Computed values

When PdF2-type NiF$_2$ in #205 is calculated with BEEF-vdW, the formation energy from the elements is -1.78 eV atom⁻¹. As measured, NiF2 (P42/mnm) has a formation enthalpy of -651 kJ/mol (298 K, thermochemical tables).
When HoNi₄Al (100) in #65 (spin polarization neglected) is calculated with DFT-r2SCAN, the surface formation energy is 2.02 J/m2.
We ran r2SCAN + spin-orbit coupling on electrons as charge carriers in Rb$_3$HSe$_2$O$_8$ in #15 and found that its Seebeck coefficient α for a doping density of 1e+18/cm³ at 300 K is -421 μV K⁻¹, its Seebeck coefficient α for a doping density of 1e+19/cm³ at 300 K is -229 μV K⁻¹ and its Seebeck coefficient α for a doping density of 1e+20/cm³ at 300 K is -78 μV K⁻¹.
We ran DFT-r2SCAN on Hf$_2$NiIr in #11 and found that its reflectivity at 450 nm is 47 %, its reflectivity at 550 nm is 55 %, its reflectivity at 633 nm is 57 % and its reflectivity at 650 nm is 58 %.
We ran HSEsol on a two-dimensional crystal of YBiO$_2$I$_2$ in #99 (2-layer) and found that its calculated VBM–CBM gap is 2.21 eV.
We ran DFT (LDA) on TiRhCoCu in #47 (remark: doubtful: it includes the strain energy of another functional's geometry) and found that its formation energy from the elements is -0.41 eV atom⁻¹.
When K$_2$AgPS$_4$ in #2 is calculated with r2SCAN+rVV10, the average partial charge on potassium by Bader partitioning is 0.83 e, the average partial charge on silver by Bader partitioning is 0.39 e, the average partial charge on phosphorus by Bader partitioning is 1.54 e and the average partial charge on sulfur by Bader partitioning is -0.90 e.
We ran PET-OMat-S (machine-learned potential) on SnGe$_2$Si$_5$ in #156 (remark: without LO-TO splitting) and found that its highest Γ-point phonon frequency is 464 cm-1.
We ran DFT-r2SCAN on RbYS$_4$ in #125 (temp. 300 K) and found that its lattice thermal conductivity along the a axis within a single 100 nm grain is 2.9 W/m·K, its lattice thermal conductivity κ$_L$ of an individual 100 nm crystallite along the b axis is 2.9 W/m·K and its single-grain lattice thermal conductivity κ$_l$ (c axis, 100 nm grain) is 0.98 W/m·K.
When AgMo$_6$Se$_4$S$_4$ in #1 is calculated with DFT-r2SCAN, the V$_{zz}$ at the Ag nucleus is 6.34 ×10²¹ V/m² and the EFG asymmetry parameter η at the Ag site is 0.69.
We ran DFT-r2SCAN on Li$_6$NBrCl$_2$ in #12 and found that its valence-band separation E$_{v1}$ − E$_{v2}$ is 0.01 eV.
When Sr$_3$Cu$_4$Zn$_7$ in #12 is calculated with DFT-r2SCAN, the volume is 19.7 Å³ per atom.
When Rb$_2$K$_2$CdAs$_2$ in #166 is calculated with DFT-r2SCAN, the r2SCAN-calculated gap in the absence of spin-orbit effects is 0.91 eV.
We ran r2SCAN+rVV10 on NaLiGeSe3 in Cmcm and found that its V$_{zz}$ at the Na nucleus is 0.54 ×10²¹ V/m², its EFG asymmetry parameter η at the Na site is 0.04, its magnitude of e²qQ/h at the Na site is 1.37 MHz, its highest NQR transition frequency for Na is 0.684 MHz, its V$_{zz}$ at the Li nucleus is 0.115 ×10²¹ V/m² and its EFG asymmetry parameter η at the Li site is 0.33.
When amorphous Dy$_{0.7}$Y$_{0.3}$O$_{1.5}$ on top of 3C-SiC is calculated with dielectric-dependent PBE0 (remark: a learned potential made the glass; this method failed its lab check; 4f levels left out), the calculated insulator bandgap E$_g$ is 5.405 eV.
We ran DFT-r2SCAN on Ca$_2$LaY in #99 and found that its magnetization M is 0.18 μ_B/atom.
When PaSiO4F in C2/m is calculated with DFT-r2SCAN, the formation energy from the elements is -3.52 eV atom⁻¹.
We ran DFT-HSE06 on hexagonal InGaO3 in P63/mmc and found that its formation energy from the elements is -1.79 eV atom⁻¹.
We ran DD-RSH-CAM on interstitial H (H$_\text{i}$) in In$_2$Se$_2$S in #12 (remark: The perfect crystal gains by a distortion that a defect or a carrier set off in another calculation, so it is probably unstable at 0 K, and these numbers are for the undistorted form) and found that its transition level (+1/-1) above E$_v$ is 2.10 eV and its transition level (+1/-1) below E$_c$ is 0.26 eV.
We ran DFT-r2SCAN on LaCuHf$_2$N$_4$ in #63 and found that its atomisation energy per atom including spin-orbit effects is 6.38 eV atom⁻¹.
We ran HISS on the (001) surface of LaVO$_4$ in #88 (d$_{slab}$ = 14.8 Å) and found that its surface ionization potential is 8.49 eV.
We ran r2SCAN + spin-orbit coupling on Cu$_2$ZnIn$_2$S$_5$ in #8 (remark: The undoped crystal's own electrons and holes change the coefficient by 10 μV/K or more up to 10¹⁹ per cm³ at 600 K and up to 10²⁰ at 900 K, and the second set's often at heavier doping and lower temperature too. Those values, of which some even have their sign reversed, hang on the gap, and on giving electrons and holes the same relaxation time. r2SCAN usually makes a gap too narrow. HSE06 gives these bands a gap of 1.17 eV) and found that its σ/τ (undoped, best-conducting axis, 300 K) is 0.0060 ×10¹⁸ per Ω m s, its σ/τ (undoped, best-conducting axis, 600 K) is 0.27 ×10¹⁸ per Ω m s, its σ/τ (undoped, best-conducting axis, 900 K) is 1.1 ×10¹⁸ per Ω m s, its undoped electrical conductivity over relaxation time along the second principal axis at 300 K is 0.0046 ×10¹⁸ per Ω m s, its undoped electrical conductivity over relaxation time along the second principal axis at 600 K is 0.21 ×10¹⁸ per Ω m s and its undoped electrical conductivity over relaxation time along the second principal axis at 900 K is 0.89 ×10¹⁸ per Ω m s.
When RhTe in #14 is calculated with DFT-r2SCAN (remark: metallic, and in good metals electrons carry most of the heat), the Pugh's ratio B/G is 2.08, the longitudinal sound velocity is 4.38 km/s, the v$_t$ is 2.37 km/s, the Debye-averaged speed of sound is 2.65 km/s, the Debye temperature θ$_D$ is 288 K and the lower limit of lattice thermal conductivity is 0.68 W/m·K.
We ran TM on a (001) thin film of Ta$_4$Mo (approx. thickness: 8 Å, orientation: {100} (parent cubic basis)) and found that its DOS within ~0.2 eV of E$_F$ is 0.980 states/eV per atom.
When the (110) surface of Cu$_2$ZnGeTeS$_3$ in #8 (against: water) is calculated with r2SCAN+rVV10 (remark: from the mean of two unlike faces), the surface ionization potential (semilocal DFT) is 4.85 eV and the surface electron affinity χ from a semilocal functional is 4.39 eV.
When ZrSb$_{12}$O$_{20}$ in #197 is calculated with r2SCANh, the formation energy from the elements is -1.47 eV atom⁻¹.
When SrZnCl4 in I41/a is calculated with DFT-r2SCAN, the volume is 25.4 Å³ per atom.
When C$_7$H$_{13}$N$_3$ in #2 is calculated with r2SCAN+rVV10 shifted to the HSE06 gap, the energy at which direct absorption first reaches 1 per micrometre is 5.42 eV, the calculated energy difference ΔE (absorption onset minus band gap) is 0.23 eV, the energy at which direct absorption first reaches 10 per micrometre is 5.75 eV, the direct-transition absorption coefficient α(589 nm) is 0.00 per μm and the ideal solar cell efficiency η (thickness L = 0.5 μm, direct absorption) is 0.0 %.
When RbNbO3 in P-1 is calculated with DFT-r2SCAN, the pressure derivative of the band gap is 37.9 meV/GPa, the calculated V(dE_g/dV) is -1.50 eV, the calculated hydrostatic deformation potential of the lowest direct gap (dE/d ln V) is -1.52 eV and the modulus of hydrostatic compression is 39.5 GPa.
When BeSnN$_2$ in #33 is calculated with DFT-r2SCAN, the mean on-site interatomic force constant (IFC) for Be is 184 N/m, the mean on-site interatomic force constant (IFC) for Sn is 381 N/m and the mean on-site interatomic force constant (IFC) for N is 278 N/m.
When Cs$_2$Cd$_2$Te$_2$S in #12 is calculated with r2SCAN+rVV10 shifted to the HSE06 gap, the refractive index in the long-wavelength limit is 2.31, the electronic part of the relative permittivity (ε$_{el}$) is 5.34, the index of refraction n for 589 nm light is 2.52, the static electronic birefringence is 0.098, the birefringence (λ = 589 nm) is 0.173 and the energy at which direct absorption first reaches 1 per micrometre is 2.61 eV.
We ran r2SCAN+rVV10 shifted to the HSE06 gap on Cs$_2$AgLuBr$_6$ in #225 and found that its refractive index in the long-wavelength limit is 1.86, its electronic part of the relative permittivity (ε$_{el}$) is 3.47, its index of refraction n for 589 nm light is 1.91, its Abbe number is 29, its energy at which direct absorption first reaches 1 per micrometre is 4.83 eV and its calculated energy difference ΔE (absorption onset minus band gap) is 0.46 eV.